DFT results

Calculations on 2H-tantalum disulfide with r²SCAN+rVV10 yield an interlayer slip barrier per unit area of 1.76 meV/Å^2 and a barrier height for layer gliding (at the higher-barrier gap where there are two) of 1.76 meV/Å^2. Calculations on Sr$_2$P$_7$Br (P2$_1$3, No. 198) with r²SCAN yield a F$_{vib}$ including zero-point energy at 50 K of 41 meV per atom, a F$_{vib}$ including zero-point energy at 100 K of 36 meV per atom, a F$_{vib}$ including zero-point energy at 200 K of 17 meV per atom, a F$_{vib}$ including zero-point energy at 298 K of -11 meV per atom, a F$_{vib}$ including zero-point energy at 600 K of -138 meV per atom and a F$_{vib}$ including zero-point energy at 1000 K of -366 meV per atom. With r²SCAN+U, we obtain for AgCoF$_4$ (P2$_1$/c, No. 14) a d$_{NN}$(Co–F) of 1.84 Å and a d$_{NN}$(Ag–F) of 2.26 Å. With HSE, we obtain for LaIr$_2$GaGe (P4/nmm, No. 129) a calculated band gap E$_g$ of 0.0 eV. Calculations on CoNi$_4$Pt$_3$ (C2/m, No. 12) with r²SCAN yield a volume of 13 Å3/atom. Calculations on gallium on the zinc site in ZnGa$_3$ON$_3$ (P1, No. 1) (Wyckoff position 1a (0.49, 0.5, 0.5)) with r²SCAN with HSE06 band edges yield a donor ionization energy (+/0) of 0.03 eV. Calculations on C$_{16}$H$_{24}$Cl$_4$CuN$_2$ (C2, No. 5) with HSE yield a maximum magnitude of the atomic-sphere moment μ(Cu) of 0.64 Bohr magnetons. With GGA-PBEsol, we obtain for GeTeF$_6$ (R-3, No. 148) (under 10 GPa) a reciprocal of the direction-averaged inverse hole effective mass of 0.537 m_0. Calculations on Ni5ZrO4(BO3)2 (Pmc21) with HSE06, on the structure from r²SCAN+U, of the electrons alone, at long wavelengths yield a birefringence of 0.019 and an index of refraction of 2.014. Calculations on FrK$_2$I$_3$ (P-3m1, No. 164) with r²SCAN+rVV10 yield an electric field gradient (EFG) V$_{zz}$ at francium nuclei of -12.5 ×10²¹ V/m², a Fr-site field-gradient asymmetry parameter of 0.00, an electric field gradient (EFG) V$_{zz}$ at potassium nuclei of 0.28 ×10²¹ V/m², a K-site field-gradient asymmetry parameter of 0.00, a modulus of the potassium nuclear quadrupole coupling e²Qq/h of 0.412 MHz and a highest NQR transition frequency for K of 0.206 MHz. Calculations on a neutral selenium vacancy defect in Sr$_3$SeTe$_2$ (P-3m1, No. 164) (24-atom supercell, elemental reference states) with MACE-MPA-0 (machine-learned potential) yield a formation enthalpy of 4.7 eV. With r²SCAN, we obtain for La$_5$Ge$_2$C$_2$ (Pbam, No. 55) an electric field gradient (EFG) V$_{zz}$ at germanium nuclei of -5.46 ×10²¹ V/m², a Ge-site field-gradient asymmetry parameter of 0.53, a modulus of the germanium nuclear quadrupole coupling e²Qq/h of 25.9 MHz, a highest NQR transition frequency for Ge of 4.21 MHz, an electric field gradient (EFG) V$_{zz}$ at carbon nuclei of -3.31 ×10²¹ V/m² and a C-site field-gradient asymmetry parameter of 0.30. As measured, BaH2TeO2F4 (Pmn21) has an optical gap of 5.9 eV. Calculations on BaH$_2$TeO$_2$F$_4$ (Pmn2$_1$, No. 31) with HSE yield a calculated band gap E$_g$ of 6.4 eV. Calculations on NaRhGeO$_4$ (Imma, No. 74) with r²SCAN yield a d$_{NN}$(Ge–O) of 1.88 Å, a d$_{NN}$(Rh–O) of 2.06 Å and a d$_{NN}$(Na–O) of 2.16 Å. Calculations on MgAl$_2$GeN$_4$ (I-42m, No. 121) with r²SCANh yield a calculated minimum direct energy gap of 4.676 eV. Calculations on the (101) surface of BaSrMnSe3 (Pnma) (ending in Sr over 2 Se and BaSe) with r²SCAN+rVV10 yield a tensile surface stress τ averaged over in-plane directions of -0.4 N/m. Calculations on YPtAuAg (I-4m2, No. 119) (under uniaxial strain of -0.5% in the [001] direction) with PET-OMat-S (machine-learned potential) yield a volume of 19 Å3/atom. Calculations on Na$_2$NiPdF$_8$ (Cmmm, No. 65) with r²SCAN+U yield an average on-site plus induced spin moment μ$_s$ per Ni of 2 Bohr magnetons. With PBE0-1/3, we obtain for NaBe$_2$Zn$_2$P$_3$ (R3m, No. 160) (R3m-type order, 50% pairs of dissimilar atoms) a calculated band gap E$_g$ of 2.1 eV. Calculations on the 121Sb Mössbauer spectrum of Ba3Sr2Sb3 (P63/mcm) with r²SCAN+rVV10 yield a Sb isomer shift δ (vs. InSb) of 1.14 mm/s, a Sb quadrupole coupling constant of 4.21 mm/s, an electric field gradient (EFG) V$_{zz}$ at antimony nuclei of -9.61 ×10²¹ V/m² and a Sb-site field-gradient asymmetry parameter of 0.12. With PET-OMat-S (machine-learned potential), we obtain for a neutral B vacancy in LiYB4H16 (P-42m) (44-atom cell, from the pure elements) (remark: doubtful: it includes the strain energy of another functional's geometry) a formation enthalpy of 2.2 eV. Calculations on Cr$_3$RuN (Pm-3m, No. 221) with r²SCAN yield an elastic constant C$_{11}$ of 335 GPa, an elastic constant C$_{12}$ of 77.9 GPa and an elastic constant C$_{44}$ of 99.8 GPa. Calculations on interstitial H in CuInHfS4 (Imma) (in the growth that favours it most) with r²SCAN with HSE06 band edges yield a midgap formation energy of 1.15 eV. Calculations on ZnAl2HfN4 (I-42m) with HSE yield a volume of 12 Å3/atom. Calculations on ZnHgS$_2$ (P3m1, No. 156) (under 2 GPa) with SCAN yield a volume of 22 Å3/atom. With r²SCAN, we obtain for Pd$_2$Au$_3$Bi$_4$ (C2/m, No. 12) a bare intraband plasma frequency ħω_p of 4.58 eV, a minimum unscreened plasma energy over polarizations of 3.73 eV, a lowest plasmon energy ħω_pl of 11.34 eV, a plasmonic quality factor −ε$_1$/ε$_2$ at 633 nm of 0.19, a solar absorptivity of the opaque material of 37 % and a luminous transmittance of a 10 nm thick film of 20 %. Calculations on Co$_3$CrO$_8$ (C2/m, No. 12) with r²SCAN+U+rVV10 yield a volume of 10 Å3/atom. With r²SCAN, we obtain for Y$_6$C$_3$S$_2$ (C2/m, No. 12) a d$_{NN}$(Y–C) of 2.46 Å and a d$_{NN}$(Y–S) of 2.80 Å. With GGA-PBEsol, we obtain for Sc$_6$TaVO$_2$ (Fm-3m, No. 225) a softest optical mode frequency at q = 0 (negative if unstable) of 21.42 cm-1. With r²SCAN, we obtain for the (10-12) surface of Mn5Ge3 (P63/mcm) (ending in Ge over Mn) a work function φ of 4.3 eV. Calculations on Dy3CuGeS7 (P63) with r²SCAN (remark: signs depend on the cell's orientation) yield an ionic part of the EO coefficient r$_{33}$ of 0.73 pm/V, an ionic part of the EO coefficient r$_{13}$ of -1.02 pm/V, an ionic part of the EO coefficient r$_{51}$ of -0.26 pm/V and an ionic part of the EO coefficient r$_{41}$ of -0.04 pm/V. Calculations on La3Mn2N5 (Immm) with GGA-PBEsol (remark: not the ground state) yield an a-axis lattice constant of 3.607 Å, a lattice constant b of 3.746 Å, a cell length c of 20.40 Å, a crystallographic density D$_x$ of 7.188 g/cc, a nearest-neighbor distance averaged over all atoms of 2.100 Å and a separation of the closest pair of atoms of 1.873 Å.